Calculated properties

Crystal & Space group & Case & experimental value & Theory & Remark & Result \\
\hline
PbUV$_2$O$_9$ & P2$_1$/c, no. 14 & - & - & r2SCAN meta-GGA & - & electron DOS effective mass 33 m0; N$_C$ (300 K) 4.7e+21 cm^-3; energy of the next conduction band above the lowest one 0.00 eV; hole mass 3.2 m0; m$_h$* (DOS) 3.7 m0; N$_v$ at 300 K 1.8e+20 cm^-3 \\
chalcopyrite In$_{0.5}$Al$_{0.5}$As & I$\bar{4}$2d, no. 122 & p-type transport & - & HSE06 + spin-orbit coupling & - & S at carrier concentration 1e+18 cm⁻³ and T = 600 K 580 μV K⁻¹; S at carrier concentration 1e+19 cm⁻³ and T = 600 K 384 μV K⁻¹; S at carrier concentration 1e+20 cm⁻³ and T = 600 K 204 μV K⁻¹; S at carrier concentration 1e+21 cm⁻³ and T = 600 K 86 μV K⁻¹ \\
Ge$_2$Si$_5$C & P3m1, no. 156 & Ga on the Si site ($\mathrm{Ga_{Si}}$) (site 3 of 5), on 1 of 20 sublattice sites & - & AM05 & - & near-Fermi-level density of states (DOS, window half-width ≈ 0.4 eV) 0.117 states/eV per atom \\
SeO$_2$ & Cc, no. 9 & - & SeO2 (P42/mbc): refractive index 1.76 (at 589 nm), size of the birefringence 0.03 (at 589 nm) & HSE06 hybrid DFT & - & ε$_∞$ 3.34; refr. index 1.83; optical anisotropy Δn 0.199; below-bandgap Fresnel reflectance 0.086; electronic part of the polarisability (α$_{el}$) 4.85 Å³ per formula unit \\
V$_6$Mn$_5$Co & Immm, no. 71 & - & - & r2SCAN + spin-orbit coupling & - & spin magnetization μ₀M 0.10 T \\
AgBC$_4$N$_4$ & P$\bar{4}$3m, no. 215 & Ga on the N site ($\mathrm{Ga_{N}}$), on 1 of 16 sublattice sites & - & MS1 & doubtful: it includes the strain energy of another functional's geometry & ΔE$_{sub}$ 3.7 eV \\
CaFe$_5$(O$_2$)(PO$_4$)$_5$ & P$\bar{1}$, no. 2 & - & - & r2SCAN+U & - & magnetic moment 0.0 Bohr magnetons per atom \\
K2TaRuO6 & Fm-3m & Nb substituting for Ta, 1 in 4 & - & TM & not the ground state; doubtful: it includes the strain energy of another functional's geometry & ΔE$_{sub}$ 0.4 eV \\
Sr$_3$BiF$_4$ & P4/mmm, no. 123 & - & - & r2SCAN meta-GGA & - & lowest plasma energy E$_p$ over electric-field directions 0.03 eV; middle principal plasma frequency normalised by the highest 1; fraction of incident solar radiation absorbed by a flat surface 48 %; visible light transmission (VLT) at 10 nm film thickness 98 %; Q$_{LSP}$ (−ε′/ε″) at 633 nm 0.00; spectral reflectance at 633 nm 63 % \\
SrGeO$_3$ & Pm$\bar{3}$m, no. 221 & P = 10 GPa & SrGeO3 (cubic perovskite, Pm-3m) at ambient pressure: band gap 2.7 eV & r2SCAN meta-GGA & - & computed E$_g$ 1.6 eV \\
Ca$_2$CrTaO$_6$ & C2/m, no. 12 & - & - & HSE06 hybrid DFT & - & ε$_∞$ 4.39; refr. index 2.09; optical anisotropy Δn 0.015; below-bandgap Fresnel reflectance 0.125; electronic part of the polarisability (α$_{el}$) 14.6 Å³ per formula unit \\
Ce$_7$CoBr$_{12}$ & P1, no. 1 & - & - & r2SCAN+rVV10 & - & E$_{form}$ -1.8 eV/atom \\
YZr$_9$O$_{20}$ & P1, no. 1 & - & - & r2SCAN meta-GGA & - & magnetic moment 0.0 Bohr magnetons per atom \\
ZrTi$_4$N$_2$ & R$\bar{3}$m, no. 166 & - & - & r2SCAN meta-GGA & - & mean Bader atomic volume of zirconium 23.0 Å³; mean Bader atomic volume of titanium 12.8 Å³; mean Bader atomic volume of nitrogen 11.6 Å³ \\
CaSc$_2$Te$_4$ & P2/m, no. 10 & - & - & r2SCAN+rVV10 & - & V/N 31 Å³/atom \\
ordered Mg$_{0.125}$Cd$_{0.875}$Te & F$\bar{4}$3m, no. 216 & Cd on the Te site ($\mathrm{Cd_{Te}}$), lattice site 16e (0.62, 0.62, 0.62), growth environment where the defect forms most readily & - & r2SCAN+rVV10 with HSE06 band edges & - & formation energy at the VBM for charge state +2 0.22 eV; formation energy at the VBM for charge state +1 1.17 eV; formation energy at the VBM for charge state 0 2.15 eV; formation energy at the VBM for charge state -1 3.75 eV; formation energy at the VBM for charge state -2 5.77 eV \\
Er$_2$MgSe$_4$ spinel & - & Mg interstitial ($\mathrm{Mg_{i}}$), growth conditions giving the lowest defect formation energy & - & r2SCAN+rVV10 with HSE06 band edges & further charges may be stable & ΔH$_f$ (E$_F$ = E$_{VBM}$ + E$_g$/2) -0.50 eV \\
SrV$_2$O$_6$ & Pnma, no. 62 & at a temperature of 600 K & - & r2SCAN meta-GGA & - & κ$_L$ along a in a single 100 nm grain 1.3 W m-1 K-1; single-grain lattice thermal conductivity κ$_l$ (b axis, 100 nm grain) 3.6 W m-1 K-1; grain-interior phonon thermal conductivity parallel to c at 100 nm grain size 1.1 W m-1 K-1 \\
Mn2HfS4 & P4122 & - & - & r2SCAN meta-GGA & - & elastic constant C$_{11}$ 113 GPa; elastic constant C$_{12}$ 42.0 GPa; elastic constant C$_{13}$ 59.7 GPa; elastic constant C$_{33}$ 95.2 GPa; elastic constant C$_{44}$ 36.9 GPa; elastic constant C$_{66}$ 18.6 GPa \\
CdZnAl2In2O8 & Cm & - & - & DFT (PBEsol) & doubtful & static ε$_r$ 13 \\
ScCu$_4$Al & F$\bar{4}$3m, no. 216 & - & - & r2SCAN meta-GGA & - & B$_0$ 135 GPa \\
In2SSe2 & - & sheet & - & DFT-LDA & - & VBM depth below vacuum 6.3 eV \\
Si (111)/ErSi interface, with Be segregated at the interface & - & - & - & r2SCAN meta-GGA & - & areal energy density of the interface 1.04 J/m² \\
YO(OH) & P2$_1$/m, no. 11 & - & - & r2SCAN meta-GGA & - & electron DOS effective mass 0.51 m0; N$_C$ (300 K) 9.2e+18 cm^-3; energy of the next conduction band above the lowest one 0.38 eV; hole mass 1.7 m0; m$_h$* (DOS) 2.4 m0; N$_v$ at 300 K 9.6e+19 cm^-3 \\
ScIr$_2$Ga & Fm$\bar{3}$m, no. 225 & - & - & r2SCAN meta-GGA & - & reflectance trough wavelength 440 nm; reflectivity at the dip wavelength 35 % \\
GeSb$_2$Se$_4$ & R$\bar{3}$m, no. 166 & - & - & r2SCAN + spin-orbit coupling & The undoped crystal's own electrons and holes change the coefficient by 10 μV/K or more up to 10¹⁹ per cm³ at 600 K and up to 10¹⁹ at 900 K, and the second set's often at heavier doping and lower temperature too. Those values hang on the gap, and on giving electrons and holes the same relaxation time. r2SCAN usually makes a gap too narrow. HSE06 gives these bands a gap of 0.30 eV & undoped thermopower at 300 K with ∇T along a -53 μV K⁻¹; undoped thermopower at 600 K with ∇T along a -10 μV K⁻¹; undoped thermopower at 900 K with ∇T along a -4 μV K⁻¹; intrinsic Seebeck coefficient along the c axis at 300 K 119 μV K⁻¹; intrinsic Seebeck coefficient along the c axis at 600 K 217 μV K⁻¹; intrinsic Seebeck coefficient along the c axis at 900 K 222 μV K⁻¹ \\
FeNi$_2$Rh$_9$ & P4/mmm, no. 123 & - & - & r2SCAN meta-GGA & - & plasma frequency 5.95 eV; RMS Fermi velocity 4.34 ×10⁵ m/s; ρλ 6.74 ×10⁻¹⁶ Ω m²; smallest intraband plasma frequency 5.50 eV; maximum plasma frequency 6.16 eV; ρλ product along the best axis 6.22 ×10⁻¹⁶ Ω m² \\
AcRuSiH & P4/nmm, no. 129 & - & - & r2SCAN meta-GGA & - & Ru–Si nearest-neighbor distance 2.38 Å; Ac–H nearest-neighbor distance 2.58 Å \\
BaSrAgGe & R3m & - & - & r2SCAN+SOC & - & E$_{form}$ -0.4 eV/atom \\
EuGe$_2$O$_5$ & C2/c, no. 15 & - & - & r2SCAN meta-GGA & - & computed E$_g$ 0.0 eV \\
stannite-type Cu$_2$HgSiTe$_4$ & - & Al on the Si site ($\mathrm{Al_{Si}}$) & - & r2SCAN+rVV10 with HSE06 band edges & - & acceptor ionization energy (-1/0) 0.02 eV; E$_c$ − ε(-1/0) 0.82 eV \\
HfWO4 & Cmmm & - & - & r2SCAN+U and HSE06 & - & ε$_∞$ 5.17; vibrational part of the static dielectric constant 16.6; refr. index 2.27; below-bandgap Fresnel reflectance 0.151; electronic part of the polarisability (α$_{el}$) 10.2 Å³ per formula unit \\